Calculated properties

Formula & Space group & System & expt. & Method & Remark & Calculated band gap [eV] \\
\hline
YSAG (yttrium scandium aluminum garnet) & - & using the r²SCAN-relaxed structure & band gap = 6.0 eV (garnet, 298 K) & DD-r2SCANH with spin-orbit coupling & - & 7.4 \\
orthorhombic BeVS$_3$ & No. 36 & - & - & HSE06 & - & 1.5 \\
orthorhombic Lu$_2$S$_2$Te & No. 71 & - & - & HSE06 & - & 2.5 \\
hexagonal cadmium hydroxybromide & No. 186 & - & - & HSE06 & - & 2.9 \\
Ti3RuZn2 & P4/mmm & +3% uniaxial strain along [001] & - & HSE06 & - & 0.0 \\
BeMgCd2Te4 & Cm & - & - & DD-r2SCANH+SOC & - & 2.4 \\
orthorhombic Nb$_2$Sb$_{24}$O$_{41}$ & No. 16 & - & - & r²SCAN & - & 2.3 \\
tetragonal Rb$_2$ZrBr$_6$ & No. 87 & - & - & evGW0@r2SCAN & - & 5.5 \\
trigonal Cs$_3$NaBe$_2$F$_8$ & No. 164 & - & - & r²SCAN & - & 7.8 \\
hexagonal Pr$_2$Ni$_{12}$P$_7$ & No. 174 & - & - & r²SCAN & 4f levels left out & 0.0 \\
hexagonal NdAuSn & No. 194 & - & - & HSE06 & 4f levels left out & 0.0 \\
triclinic Ag$_5$Br$_5$Cl$_2$ & No. 2 & - & - & r2SCAN+rVV10 & - & 0.0 \\
orthorhombic Sr$_2$V$_2$O$_5$ & No. 62 & - & - & r2SCAN+U & - & 0.3 \\
C8H14N4O & P-1 & - & - & HSE06 & - & 4.1 \\
monoclinic Tl$_3$In$_2$Br$_5$ & No. 12 & - & - & HSE06 & - & 2.1 \\
double perovskite barium indium niobate & - & - & - & HSE06 & - & 5.1 \\
monoclinic Y$_3$Au$_4$Ga$_2$ & No. 12 & - & - & r²SCAN & - & 0.0 \\
cubic NiAsTe & No. 198 & - & - & r²SCAN & - & 0.0 \\
orthorhombic Zr$_6$AgC$_4$ & No. 63 & - & - & r²SCAN & - & 0.0 \\
Cd2SiO4 & Fddd & - & - & optB86b-vdW & - & 1.6 \\
trigonal LaB$_9$ & No. 164 & - & - & HSE06 & - & 0.0 \\
BaSn2O3 & Cmcm & - & - & HSE06 & - & 1.3 \\
orthorhombic Sr$_3$SiP$_4$ & No. 62 & - & - & HSE06 & - & 1.9 \\
monoclinic Cs$_2$PbUS$_4$ & No. 10 & - & - & r2SCAN+rVV10 & - & 0.7 \\
C4Cl4S3 & P-1 & at 1 GPa & - & GW (G₀W₀@PBE) & - & 4.2 \\
rhombohedral NaBiHf$_2$O$_6$ & No. 146 & +3% [11$\bar{2}$0] uniaxial strain & - & HSE06 & - & 4.5 \\
rhombohedral magnesium thioaluminate & No. 166 & - & MgAl2S4 (Pnma): band gap = 4.14 eV (single crystal, 300 K, optical energy gap) & HSE06+D3 & - & 2.9 \\
cubic In$_7$AlAs$_8$ & No. 216 & - & - & M06-HF & - & 5.1 \\
RbCuInF6 & P312 & - & - & PBEsol+DMFT & - & 6.3 \\
CoPtNiSi3 & Pmm2 & -3.6% uniaxial strain along [100], other dimensions held & - & LDA & - & 0.0 \\
tetragonal Nb$_8$V & No. 139 & - & - & LDA & - & 0.0 \\
orthorhombic V$_3$SiC & No. 63 & (110) face, t$_{film}$ = 5.8 Å & - & HSE06 & - & 0.0 \\